Calculated properties

Q: What does GGA-PBEsol give for trigonal LiIrO₂ (space group P3̄m1)?
A: The average electron effective mass is 0.76 m_0.

Task: estimate the HISS result for C11b Cr₂Al (space group I4/mmm).
Answer: min. optical phonon freq. at Γ (imag. as negative) 282.8 cm-1

Q: What does r²SCAN give for hexagonal Ca₆VN₅ (space group P6₃/mcm) (at T = 300 K)?
A: The lattice thermal conductivity along the a axis within a single 100 nm grain is 2.5 W m⁻¹ K⁻¹, the intragranular κ_lat along the b axis (grain size 100 nm) is 2.5 W m⁻¹ K⁻¹ and the lattice thermal conductivity κL of an individual 100 nm crystallite along the c axis is 3.3 W m⁻¹ K⁻¹.

Task: estimate the BEEF-vdW result for orthorhombic Bi₂Ga₄O₉ (space group Pbam).
Answer: heat of formation -1.6 eV atom⁻¹

Q: What does r²SCAN with hybrid band edges give for a film of ScTaO₄ on 4H-SiC (remark: a learned potential made the glass; this method failed a lab check: barrier for electrons)?
A: The electron injection barrier is 0.442 eV.

Task: estimate the r²SCAN result for an Al atom occupying a Ga lattice site (next to 1 Fe and 10 Ga) in orthorhombic MnFeGa₁₂ (space group Amm2) (sublattice concentration 1/24) (remark: doubtful: the cells may differ in a second way, such as a distortion that only some of them made, so their differences needn't come from the stated change).
Answer: substitution energy E_sub -0.3 eV

Task: estimate the DD-RSH-CAM result for orthorhombic AlSiCN (space group Pmn2₁).
Answer: computed smallest vertical gap relative to the band gap Eg, both from DD-RSH-CAM 0.77 eV

Task: estimate the r²SCAN result for monoclinic LiEu₂IrO₆ (space group P2₁/c).
Answer: real part of the dielectric function at 633 nm 5.9 and imaginary part of the dielectric function at 633 nm 1.7

Q: What does HLE16 give for trigonal CdZn₃S₃Se (space group P3m1)?
A: The average electron effective mass is 0.26 m_0.

Task: estimate the r²SCAN+rVV10 result for F4̄3m Li₂AgSb(110) with a Pmmn TaNi₃(010) overlayer (remark: this method failed a lab check: work of separation).
Answer: work of separation per unit area 2.53 J m⁻²

Q: What does r²SCAN, against HSE06's band edges give for Cu on Ca's site in CaO3 (space group Aea2)?
A: The donor level below the CBM is 4.26 eV, the defect acceptor level above the valence band edge is 2.03 eV and the depth ΔE of the deepest defect level from the closer of Ec and Ev is 2.17 eV.

Task: estimate the EV93 result for MgBe4SSe4 (space group R3m) (+1% biaxial strain in the (10-10) plane).
Answer: average electron effective mass 0.43 m_0

Q: What does r²SCAN give for a neutral vacant O site in cubic lanthanum oxide (under oxygen-rich conditions)?
A: The defect formation energy without geometry optimisation is 7.51 eV and the net magnetic moment change Δμ is 1.9 μB.

Q: What does r²SCAN give for orthorhombic Pd₂SnP (space group Pnma)?
A: The ρλ along the worst axis is 37.9 ×10⁻¹⁶ Ω m².

Q: What does r²SCAN+rVV10 with HSE06 band edges give for a Sb atom occupying a B lattice site in hexagonal boron nitride?
A: The (+2/+1) charge transition level above the VBM is 0.15 eV, the (+2/+1) charge transition level below the CBM is 5.37 eV, the (+1/0) charge transition level above the VBM is 0.70 eV, the donor ionization energy (+1/0) is 4.82 eV, the (0/-2) charge transition level above the VBM is 4.82 eV and the (0/-2) charge transition level below the CBM is 0.70 eV.

Task: estimate the r²SCAN result for Pr8C8Cl5 (space group P21/c).
Answer: minimum C–C interatomic distance 1.34 angstrom, distance between the nearest praseodymium and carbon atoms 2.42 angstrom and distance between the nearest praseodymium and chlorine atoms 2.91 angstrom

Task: estimate the LAK result for monoclinic Li₂In₂GeS₆ (space group Cc).
Answer: heat of formation -1.0 eV atom⁻¹

Q: What does r²SCAN give for orthorhombic Ti₆Fe₅Ni (space group Cmmm)?
A: The mean Bader basin volume V_Bader of Ti is 9.9 Å3, the mean Bader basin volume V_Bader of Fe is 16.5 Å3 and the mean Bader basin volume V_Bader of Ni is 16.7 Å3.

Q: What does r²SCAN + spin-orbit coupling give for holes in rhombohedral K₄BeAs₂ (space group R3̄m) (remark: The undoped crystal's own electrons and holes change the coefficient by 10 μV/K or more up to 10¹⁸ per cm³ at 900 K, and the second set's often at heavier doping and lower temperature too. Those values hang on the gap, and on giving electrons and holes the same relaxation time. r2SCAN usually makes a gap too narrow. HSE06 gives these bands a gap of 1.55 eV; The holes are so heavy that they may hop rather than move in bands, which the calculation assumes)?
A: The thermoelectric power at 300 K and a carrier density of 1e+18 cm⁻³ is 780 uV/K, the thermoelectric power at 300 K and a carrier density of 1e+19 cm⁻³ is 581 uV/K, the thermoelectric power at 300 K and a carrier density of 1e+20 cm⁻³ is 383 uV/K and the thermoelectric power at 300 K and a carrier density of 1e+21 cm⁻³ is 185 uV/K.

Task: estimate the GGA-PBEsol result for rhombohedral LuTlPo₂ (space group R3̄m).
Answer: computed energy gap 0.1 eV

Q: What does r²SCAN give for tetragonal SrMgZnGe₂ (space group I4̄m2) (remark: metallic, and in good metals electrons carry most of the heat)?
A: The ratio of bulk to shear moduli (K/G) is 1.53, the speed of longitudinal sound waves is 4.62 km/s, the transverse elastic wave velocity vt is 2.73 km/s, the average sound speed v_avg is 3.03 km/s, the θ_Debye is 323 K and the glass limit of κ_lat is 0.72 W m⁻¹ K⁻¹.

Q: What does r²SCAN give for orthorhombic HoCd₃ (space group Cmcm)?
A: The a-axis resistivity at 300 K is 26 μΩ cm, the b-axis resistivity at 300 K is 18 μΩ cm and the electrical resistivity along the c axis at 300 K is 15 μΩ cm.

Task: estimate the r²SCAN + spin-orbit coupling result for monoclinic Li₄PtHfO₆ (space group C2).
Answer: VB spin splitting 46 meV and CB spin splitting 18 meV

Q: What does PET-OMAD-S (machine-learned potential) give for a neutral vacant As site (site 1 of 2) in monoclinic La₄BiAs₂Te (space group P2/m) (relative to the pure elements, supercell of 32 atoms)?
A: The formation energy E_f is 2.9 eV.

Task: estimate the r²SCAN+rVV10 result for triclinic PtSe₂F (space group P1̄) (at T = 300 K).
Answer: frequency at 50% cumulative lattice thermal conductivity for 100 nm grains 54 cm-1 and frequency at 90% cumulative lattice thermal conductivity for 100 nm grains 126 cm-1

Q: What does r²SCAN give for rhombohedral La₂CuZn₁₆ (space group R3m)?
A: The 5d orbital population per La atom (occupied states) is 3.3, the barycentre of the filled part of the La 5d band referenced to the Fermi energy is -2.01 eV, the 4f orbital population per La atom (occupied states) is 0.2, the barycentre of the filled part of the La 4f band referenced to the Fermi energy is -1.57 eV, the 3d orbital population per Cu atom (occupied states) is 9.8 and the barycentre of the filled part of the Cu 3d band referenced to the Fermi energy is -3.01 eV.

Task: estimate the r²SCAN + spin-orbit coupling result for rhombohedral Ba₃W₂O₉ (space group R3̄c).
Answer: VB spin splitting 0.00 meV, VB spin-splitting coefficient α 0.00 eV Å, CB spin splitting 0.00 meV and CB spin-splitting coefficient α 0.00 eV Å

Task: estimate the HSE06 result for orthorhombic BaAu₂P₄ (space group Fddd) ((010) in-plane biaxial strain of -1%).
Answer: min. optical phonon freq. at Γ (imag. as negative) 22.83 cm-1

As measured, TiNiSn (F-43m) has a = 5.935 Å (X-ray powder diffraction).
Q: What does RPBE give for half-Heusler titanium nickel tin (space group F4̄3m)?
A: The lattice parameter a is 6.000 angstrom.

Q: What does r²SCAN+rVV10 give for the orthorhombic yttrium borate (1 0 1) surface (space group Pnma)?
A: The VBM depth below vacuum is 6.4 eV.

Task: estimate the r²SCAN result for Ti5In2Al (space group I4/mmm).
Answer: bulk modulus B0 105 GPa

Q: What does r²SCAN + spin-orbit coupling give for cubic Fe₂CoSn (space group F4̄3m)?
A: The orbital moment of Co for a-axis magnetisation is 0.067 μB.